Simulation summary

tetragonal InGaTe<sub>5</sub> (I-4)
functional: PBEsol
reciprocal of the direction-averaged inverse hole effective mass: 0.294 m₀
Voigt–Reuss–Hill shear modulus: 17.05 GPa
Hill Young's modulus E<sub>H</sub>: 40.21 GPa
highest phonon frequency at q = 0 for the cell used in the calculation: 207.6 cm⁻¹
formation energy referenced to the I4/m phases of Ga<sub>2</sub>Te<sub>5</sub> and In<sub>2</sub>Te<sub>5</sub>: 4.784 meV per atom
VRH Poisson's ratio: 0.179

HgF2 (Fm-3m), at 3 GPa
functional: TPSS
reciprocal of the direction-averaged inverse hole effective mass: 2.364 m₀

GaP
functional: PBEsol
reciprocal of the direction-averaged inverse hole effective mass: 0.207 m₀
Voigt–Reuss–Hill shear modulus: 53.06 GPa
Hill Young's modulus E<sub>H</sub>: 131.9 GPa
C<sub>11</sub>: 134.9 GPa
C<sub>12</sub>: 60.72 GPa
experiment: hole mass = 0.5 m_e (298 K), shear modulus = 55.3 GPa (isotropic average of measured elastic constants), Young's modulus = 140 GPa, C11 = 140 GPa, C12 = 62.53 GPa (single crystal, 300 K)

fluorite CeO<sub>2</sub>, +2% [111] uniaxial strain, lateral dimensions fixed
functional: PBEsol
remark: doubtful
reciprocal of the direction-averaged inverse hole effective mass: 1.390 m₀

orthorhombic GeSi<sub>2</sub>O<sub>6</sub> (C222), +1% [001] uniaxial strain
functional: PBEsol
remark: doubtful
reciprocal of the direction-averaged inverse hole effective mass: 2.774 m₀

B2PSb (R3m), +1.5% uniaxial strain along [0001]
functional: PBE+D3(BJ)
reciprocal of the direction-averaged inverse hole effective mass: 0.263 m₀

MgO (Fm-3m), -0.8% uniaxial strain along [001]
functional: rev-vdW-DF2
reciprocal of the direction-averaged inverse hole effective mass: 0.856 m₀
elastic strain energy: 0.491 meV per atom
uniaxial stress σ (positive in tension): -2.072 GPa

cuprite Cu<sub>2</sub>O, under biaxial strain of +0.5% in the (001) plane
functional: RPBE
reciprocal of the direction-averaged inverse hole effective mass: 0.364 m₀
experiment: unstrained Cu2O (cuprite, Pn-3m): hole mass = 0.58 m_e

c-BP, under biaxial strain of +0.75% in the (110) plane
functional: GFN1-xTB (tight binding)
reciprocal of the direction-averaged inverse hole effective mass: 0.237 m₀
elastic strain energy: 1.668 meV per atom
average in-plane stress (tensile positive): 2.939 GPa

cubic BaSnO3 (Pm-3m), at 5 GPa
functional: PBE
remark: doubtful
reciprocal of the direction-averaged inverse hole effective mass: 0.993 m₀

BN (P-6m2)
functional: GFN1-xTB (tight binding)
remark: doubtful
reciprocal of the direction-averaged inverse hole effective mass: 1.854 m₀

rock-salt BaSe (Fm-3m), at 1.5 GPa
functional: PBEsol
reciprocal of the direction-averaged inverse hole effective mass: 0.444 m₀
Voigt–Reuss–Hill shear modulus: 24.03 GPa
Hill Young's modulus E<sub>H</sub>: 61.59 GPa
C<sub>11</sub>: 110.4 GPa
C<sub>12</sub>: 15.31 GPa